crystal & space group & system & experiment & method & remark & result \\
\hline
monoclinic Ca3CoNb2O9 & P2_1/c, no. 14 & - & - & r²SCAN+U & without LO-TO splitting & top optical phonon 800 cm⁻¹ \\
SbO(AsO4) & P212121 & - & volume = 14.04 Å³/atom (diffraction) & HSEsol & - & volume 14 Å³ per atom \\
MoZn7 & Fm-3m & (111) surface, ending in MoZn3 over 4 Zn & - & DFT-r2SCAN & - & work function 4.5 eV \\
pirquitasite (silver zinc tin sulfide) & I-4, no. 82 & - & - & DFT-HSE06 & - & energy of formation -0.5 eV per atom \\
triclinic K11In(PO4)4 & P1, no. 1 & - & - & the Bethe-Salpeter equation (on r²SCAN's bands, from G0W0's gap) & - & theoretical photon energy of the first bright exciton (counted from G0W0's gap) 5.12 eV \\
orthorhombic Ta3Al & Cmcm, no. 63 & - & - & DFT-r2SCAN & - & interband ε2 (3 eV) 18; interband ε2 (5 eV) 12 \\
tetragonal Na4BeAlSi4O12Cl & I-4, no. 82 & for T = 300 K & - & DFT-r2SCAN & - & lattice thermal conductivity (a) 3.4 W/(m K); lattice thermal conductivity (b) 3.4 W/(m K); lattice thermal conductivity (c) 3.0 W/(m K) \\
cubic Cd3BeSe4 & P-43m, no. 215 & Se-site vacancy (V_{Se}) & - & r²SCAN+rVV10 with HSE06 band edges & - & zero phonon line (hole capture at charge +1) 1.22 eV; relaxation energy (hole capture at charge +1) 1.20 eV; mean phonon energy (hole capture at charge +1) 10 meV; lower bound on the Huang Rhys factor (hole capture at charge +1) 122.2; classical barrier to nonradiative capture (hole capture at charge +1) 0.00 eV \\
tetragonal Sr5Ga2Bi & I4/mcm, no. 140 & - & - & DFT-r2SCAN & - & electrons outside the atoms per formula unit 0.13 \\
triclinic AgCu3In4Te8 & P1, no. 1 & n-type conduction & - & HSE06 + spin-orbit coupling & - & Seebeck coefficient at 300 K (doping 1e+18 per cm³) -178 μV/K; Seebeck coefficient at 300 K (doping 1e+19 per cm³) -58 μV/K; Seebeck coefficient at 300 K (doping 1e+20 per cm³) -49 μV/K \\
tetragonal CaCu2As2 & I4/mmm, no. 139 & - & - & DFT-r2SCAN & - & unscreened plasma energy of free electrons 4.00 eV; least unscreened plasma energy over polarisations 3.92 eV; lowest plasmon 15.29 eV; plasmonic quality −ε1/ε2 at 633 nm 0.18; sunlight absorbed by an opaque piece 52 % \\
tetragonal Pt2NiSn & I4/mmm, no. 139 & - & - & DFT-r2SCAN & - & interband ε2 (3 eV) 11; interband ε2 (5 eV) 6.3 \\
monoclinic Ni3Cr(PO4)4 & Pm, no. 6 & - & - & r²SCAN+U & - & electrons per atom (filled shells, Ni 3d) 8.1; band centre from the Fermi level (filled shells, Ni 3d) -3.09 eV; electrons per atom (filled shells, Cr 3d) 3.9; band centre from the Fermi level (filled shells, Cr 3d) -3.27 eV; electrons per atom (filled shells, P 3p) 1.0; band centre from the Fermi level (filled shells, P 3p) -5.54 eV \\
Cs2(NO2)(NO3) & Ima2 & - & - & DFT-r2SCAN & - & energy above hull 10 meV/atom; cohesive energy 3.82 eV/atom; density 3.59 g/cm³ \\
monoclinic Rb2CaPbCl6 & P2_1/c, no. 14 & - & - & r²SCAN+rVV10 & - & energy of formation -2.2 eV per atom \\
rhombohedral Y6MoO12 & R-3, no. 148 & Mo-on-Y antisite defect (Mo_{Y}), at the chemical potential limit most favorable to the defect & - & r²SCAN with HSE06 band edges & further charges may be stable & formation energy with Fermi level in mid gap -1.48 eV \\